Calculated properties

Within r2SCAN+rVV10, InNaCs$_2$Sb$_2$ in Ibam, No. 72 is found to have a ρ$_{calc}$ of 4.65 g/cm^3, an E$_{hull}$ (compound itself excluded from the hull) of -74 meV/atom and an atomisation energy per atom of 2.47 eV/atom.
Within r²SCAN, Be$_3$V$_2$As in P6$_3$/mmc, No. 194 is found to have a mean atomic volume of 10.4 Å³ per atom.
Within r2SCAN+rVV10, Ta$_3$OsSe$_2$ in P4mm, No. 99 is found to have a ρ$_{calc}$ of 13.34 g/cm^3, an E$_{hull}$ (compound itself excluded from the hull) of 226 meV/atom, an atomisation energy per atom of 6.93 eV/atom and a density of states at the Fermi level of 0.49 per eV per atom.
Within r²SCAN, Hf$_2$SrBaO$_6$ in Imm2, No. 44 is found to have a ρ$_{calc}$ of 7.95 g/cm^3 and an atomisation energy per atom of 7.00 eV/atom.
Within PBE, cobalt aluminide in P2$_1$3, No. 198 is found to have a ρ$_{calc}$ of 5.89 g/cm^3, an E$_{hull}$ (compound itself excluded from the hull) of 168 meV/atom, an atomisation energy per atom of 4.65 eV/atom and a density of states at the Fermi level of 0.65 per eV per atom. In experiments on CoAl (Pm-3m), the density is 6.07 g/cm³ (pycnometric).
Within WC, cubic lanthanum dihydride (-0.5% biaxial strain parallel to (001)) is found to have a density of states N(E) averaged over approximately E$_F$ ± 0.2 eV of 0.317 states/eV per atom and an average band velocity magnitude at E$_F$ of 5.083 10⁵ m/s.
Within r²SCAN, Bi$_3$TeO$_9$B in P6$_3$, No. 173 is found to have a ρ$_{calc}$ of 7.67 g/cm^3, an E$_{hull}$ (compound itself excluded from the hull) of -25 meV/atom and an atomisation energy per atom of 4.47 eV/atom.
Within r²SCAN, Hf4Cu2Al in Cmmm is found to have a ρ$_{calc}$ of 11.59 g/cm^3, an atomisation energy per atom of 5.45 eV/atom and a density of states at the Fermi level of 0.90 per eV per atom.
AlLa$_3$Cl$_3$ in Pm$\bar{3}$m, No. 221 was studied in r2SCAN+rVV10, where its ρ$_{calc}$ equals 4.27 g/cm^3, its E$_{hull}$ (compound itself excluded from the hull) equals 24 meV/atom, its atomisation energy per atom equals 4.70 eV/atom and its density of states at the Fermi level equals 0.22 per eV per atom.
TiBa$_2$Si$_2$O$_8$ in P4bm, No. 100 was studied in r²SCAN, where its electronic part of the relative permittivity at the r²SCAN level equals 3.16.
ScTlTe$_2$ in I4/mcm, No. 140 was studied in HSE06, where its computed band gap E$_g$ equals 1.77 eV.
Within r²SCAN, GeBiSbTe4 in I-4m2 (remark: doubtful: it includes the strain energy of another functional's geometry) is found to have a formation energy from the elements of -0.02 eV/atom.
Within r2SCAN+U, iron oxychloride in I4$_1$md, No. 109 is found to have a net spin moment of 0.00 μB/atom.
Within MS2, O3-RhNaO$_2$ ((0001) biaxial strain, ε$_∥$ = -4.5%, ε$_⊥$ = 0) is found to have a hole conductivity effective mass (directional harmonic mean) of 2.840 m_0.
Within PBE+D3(BJ), a 2D form of Sn$_2$NbSe$_6$ in C2/m, No. 12 (layer count 1) is found to have a cleaving energy of 0.42 J m-2.
EuKCl$_3$ in Cmcm, No. 63 was studied in r2SCAN+rVV10, where its formation energy from the elements equals -2.58 eV/atom.
Within PBEsol, LiKSe in P4/nmm, No. 129 (+1.5% biaxial strain parallel to (110)) is found to have a total energy per atom referenced to zero strain of 1.436 meV/atom and a mean in-plane normal stress in the tension-positive convention of 0.811 GPa.
RbSnF3 in R3c was studied in rev-vdW-DF2, where its ρ$_{calc}$ equals 4.14 g/cm^3 and its E$_{hull}$ (compound itself excluded from the hull) equals 27 meV/atom.
Within HSE06, Cs$_3$Sb$_2$Te$_3$ in R3, No. 146 is found to have a computed minimum vertical gap between the valence and conduction bands of 2.07 eV.
Within HSE06, Sr2CuInO3S in P4/nmm is found to have a computed minimum vertical gap between the valence and conduction bands of 2.00 eV, a ρ$_{calc}$ of 5.53 g/cm^3 and an E$_{hull}$ (compound itself excluded from the hull) of 46 meV/atom. When Sr2CuInO3S (P4/nmm) is measured, the band gap is 2.29 eV (powder, diffuse reflectance).
rock-salt rubidium fluoride was studied in SCAN, where its computed band gap E$_g$ equals 6.34 eV. Experiment gives RbF (Fm-3m) a band gap of 10.3 eV (rock salt, mostly low-temperature values).
NaLi3I4 in Pca21 was studied in r2SCAN, of the electrons alone, at long wavelengths, where its double refraction equals 0.013 and its refractive index equals 1.711.
BiC$_6$F$_3$ in P$\bar{1}$, No. 2 was studied in r2SCAN+rVV10, where its net spin moment equals 0.00 μB/atom.
Mg$_2$SrN$_2$ in P$\bar{3}$m1, No. 164 (+1.6% uniaxial strain parallel to [11$\bar{2}$0]) was studied in HSE06@PBE, where its computed direct band gap equals 2.907 eV.
Within PBEsol, Pd$_5$Sr in P6/mmm, No. 191 is found to have a mean atomic volume of 18.1 Å³ per atom. Measurements on Pd5Sr (P6/mmm) find a volume of 18.37 Å³/atom (diffraction).
Within SevenNet-0+D3(BJ) (machine-learned potential), a 2D form of zirconium disulfide (two monolayers stacked with a 180° twist, sulfur above deeper-lying sulfur) is found to have a binding energy per unit area between the two layers of 0.394 J m-2.
Hf$_2$TaC$_3$ in P$\bar{3}$m1, No. 164 was studied in PBEsol, where its mean atomic volume equals 11.7 Å³ per atom.
Within r²SCAN, NiGeSb in P21/c is found to have a ρ$_{calc}$ of 7.78 g/cm^3, an E$_{hull}$ (compound itself excluded from the hull) of 49 meV/atom, an atomisation energy per atom of 3.83 eV/atom and a density of states at the Fermi level of 0.19 per eV per atom.
lanthanum fluoride in Pnma, No. 62 was studied in AM05, where its computed direct band gap equals 6.647 eV. Experimentally, LaF3 (P-3c1) has a band gap of 10.0 eV (approximate value).
Within PBEsol, hcp La in P63/mmc (-0.75% biaxial strain in the (10-10) plane) (remark: doubtful) is found to have an average band velocity magnitude at E$_F$ of 3.392 10⁵ m/s.
HgZn2Te3 in P3m1 was studied in mBJ, where its computed band gap E$_g$ equals 1.21 eV.
Within r²SCAN, ZnCuHfSc in P4/nmm, No. 129 is found to have a ρ$_{calc}$ of 8.37 g/cm^3, an atomisation energy per atom of 4.18 eV/atom and a density of states at the Fermi level of 0.766 per eV per atom.